Researchers measured Yb4PdMg (F-43m, 96 atoms per cell, single crystal, single-crystal X-ray diffraction) and found that its unit-cell volume is 2953 Å³, or 30.76 Å³ per atom. When SrCoO3 (cubic perovskite, Pm-3m, 5 atoms per cell) is measured, the unit-cell volume is 56.14 Å³, or 11.23 Å³ per atom. When Zn (P63/mmc, 2 atoms per cell, 293 K) is measured, the unit-cell volume is 30.43 Å³, or 15.21 Å³ per atom. Researchers measured NbS2 (rhombohedral layered (3R type), R3m, hexagonal axes, Z = 3, ceramic, powder XRD) and found that its unit-cell volume is 172 Å³, or 19.11 Å³ per atom. When C6H2NS (P212121, Z = 8, 100 K, diffraction) is measured, the unit-cell volume is 1022 Å³, or 12.77 Å³ per atom. When Ca3Cu3P4O16 (P21/c, Z = 2, diffraction) is measured, the unit-cell volume is 637.6 Å³, or 12.26 Å³ per atom. Researchers measured Ce2Fe17N3 (R-3m, hexagonal axes, Z = 3) and found that its unit-cell volume is 834.9 Å³, or 12.65 Å³ per atom. When TiH2 (Fm-3m, 12 atoms per cell, diffraction) is measured, the unit-cell volume is 87.03 Å³, or 7.25 Å³ per atom. Researchers measured Al2O3 (R-3c, hexagonal axes, 30 atoms per cell, diffraction) and found that its unit-cell volume is 254.8 Å³, or 8.49 Å³ per atom. When MoP2O7 (Pa-3, Z = 4, diffraction) is measured, the unit-cell volume is 501.3 Å³, or 12.53 Å³ per atom. Researchers measured CaAl2Si2H4O10 (orthorhombic room-temperature phase (Cmcm), Cmcm, 76 atoms per cell, 300 K, X-ray diffraction) and found that its unit-cell volume is 674.8 Å³, or 8.88 Å³ per atom. When C14H18MgO (C2/c, Z = 4, 193 K, diffraction) is measured, the unit-cell volume is 1263 Å³, or 9.29 Å³ per atom.